Calculated properties

formula & symmetry & case & theory & remark & average volume per atom [Å³ per atom] & measured \\
\hline
Cd2 Cl9 Cs3 Cu1 & P-3m1, No. 164 & - & r2SCAN+rVV10 & - & 26.7 & - \\
Br3 In1 K1 Li1 & P2$_1$/m, No. 11 & - & r2SCAN+rVV10 & - & 33.2 & - \\
Au1 Cu1 Pd4 Sn4 & Pm, No. 6 & - & HSE & - & 18.9 & - \\
F1 Hf16 & P-3m1, No. 164 & ISPIN = 1 & r²SCAN & - & 21.4 & - \\
As1 Hg1 O3 & P-31m, No. 162 & - & r2SCAN+rVV10 & - & 15.6 & - \\
Ga4 S1 Se3 & P6$_3$mc, No. 186 & at p = 1.5 GPa & HSE06+D3 & - & 23.0 & - \\
ZrVSb & I4/mmm & - & GGA-PBEsol & - & 19.0 & - \\
Cd2 Mg1 Se3 & Immm, No. 71 & - & GGA-PBEsol & - & 21.8 & - \\
Au1 Sc1 Zn1 & P-62m, No. 189 & - & r²SCAN & - & 18.1 & - \\
Hf2 Pb1 & I4/mcm, No. 140 & - & OFR2 & - & 22.4 & - \\
Al2PBi & I-42d & - & GGA-PBEsol & - & 25.4 & - \\
LiCuZnHfS4 & P222 & +2% uniaxial strain along [010] & GGA-PBEsol & - & 20.0 & - \\
Nb2Ni2In & P4/mbm & - & r²SCAN & - & 15.4 & - \\
LaSn2Sb & P4/mmm & - & r²SCAN & - & 28.0 & - \\
B1 Zr2 & C2/m, No. 12 & - & r²SCAN & - & 16.9 & - \\
Hf1 N4 V2 W1 & Pmm2, No. 25 & - & SevenNet-0 (machine-learned potential) & doubtful: it relaxed to a cell whose proportions differ from the given one's by over 8% & 9.9 & - \\
elpasolite cesium silver bismuth chloride & - & - & r2SCAN+D3(BJ)-ATM & - & 31.2 & volume = 31.43 Å³/atom (293 K, diffraction) \\
rhombohedral antimony(III) telluride & - & -1.6% strain applied along the [1-100] axis & optB88-vdW & - & 33.4 & unstrained Sb2Te3 (R-3m): volume = 31.24 Å³/atom (diffraction) \\
Cd3 Pb1 Se1 Te3 & Pmm2, No. 25 & -0.5% (001) biaxial strain & GGA-PBEsol & - & 35.3 & - \\
C24H28N2O4 & C2/c & at 2 GPa & r2SCAN+rVV10 & - & 8.0 & C24H28N2O4 (C2/c) at ambient pressure: volume = 9.47 Å³/atom (173 K, diffraction) \\
4H-silicon & - & - & GFN1-xTB (tight binding) & - & 22.0 & Si (Fd-3m): volume = 20.02 Å³/atom (diffraction) \\
Ba2 Ge1 Mg2 Si1 & P4mm, No. 99 & - & r²SCAN & - & 28.6 & - \\
Co1 Rh7 & I4/mmm, No. 139 & - & DFT-LDA & - & 12.9 & - \\
As1 Ba6 Br3 Sb2 & C2/m, No. 12 & - & r2SCAN+rVV10 & - & 40.5 & - \\
BiMgSbO6 & P42nm & - & r²SCAN & - & 12.0 & - \\
Ag2 Cl6 K1 P1 & R3, No. 146 & - & MACE-MPA-0 (machine-learned potential) & - & 31.2 & - \\
NaSnF2Cl & P21/m & - & GGA-PBEsol & - & 18.9 & - \\
Cd1 Hg1 Nd2 & P4/mmm, No. 123 & SL with (m, n) = (1, 1) & SevenNet-0 (machine-learned potential) & - & 28.8 & - \\
Nb2 S8 Sn1 Ti1 & P-1, No. 2 & - & HSE06+D3(BJ) & - & 19.3 & - \\
Ca1 Ru2 Y3 & P4/mmm, No. 123 & - & r²SCAN & - & 25.4 & - \\
Y4Ru2Pt & R-3m & - & r²SCAN & - & 22.5 & - \\
Sr2InRhO6 & Fm-3m & - & r²SCAN & - & 13.1 & - \\